1. MgAlGe (P4/nmm, #129): r²SCAN average volume per atom 19 Å³/atom
2. NaMn$_2$SbS (P4mm, #99): r²SCAN average volume per atom 25 Å³/atom
3. cubic cadmium(II) telluride, uniaxial strain ε = +1.6% along [110]: PBEsol+D3 average volume per atom 33 Å³/atom [experiment: unstrained CdTe (F-43m): volume = 34.01 Å³/atom (diffraction)]
4. cubic perovskite YRh$_3$B: DFT-LDA average volume per atom 14 Å³/atom [experiment: volume = 14.44 Å³/atom (diffraction)]
5. Y5Ga3 (P63/mcm): r²SCAN average volume per atom 27 Å³/atom [experiment: Y5Ga3 (P4/ncc): volume = 25.85 Å³/atom (diffraction)]
6. lead(II) titanate (P4mm, #99), at p = 8 GPa: GGA-PBE average volume per atom 12 Å³/atom [experiment: PbTiO3 (P4mm) at ambient pressure: volume = 12.62 Å³/atom (298 K, diffraction)]
7. L10 NbIr: DFT-LDA average volume per atom 15 Å³/atom [experiment: volume = 15.66 Å³/atom (diffraction)]
8. PdSBr (C2/m, #12): optB86b-vdW average volume per atom 23 Å³/atom
9. Ce$_3$MgAlS$_7$ (P6$_3$, #173): r²SCAN average volume per atom 23 Å³/atom
10. VRuIrZn (P4/nmm, #129): r²SCAN average volume per atom 13 Å³/atom
11. Sr$_4$Pt$_4$GeP$_3$ (P$\bar{6}$m2, #187): r²SCAN average volume per atom 22 Å³/atom
12. SrMg2Ge2O7 (Cmcm): r²SCAN average volume per atom 14 Å³/atom
13. vacancy-ordered double perovskite cesium chlorostannate, at p = 1.5 GPa: PET-OMAD-S (machine-learned potential) average volume per atom 28 Å³/atom [experiment: Cs2SnCl6 (Fm-3m) at ambient pressure: volume = 30.77 Å³/atom (diffraction)]
14. zinc-blende GaP (F-43m): r²SCAN average volume per atom 21 Å³/atom [experiment: volume = 20.24 Å³/atom (diffraction)]
15. K$_2$MoTcO$_6$ (Fm$\bar{3}$m, #225): r2SCAN+U average volume per atom 12 Å³/atom
16. TcPtB (P$\bar{3}$m1, #164): GGA-PBEsol average volume per atom 12 Å³/atom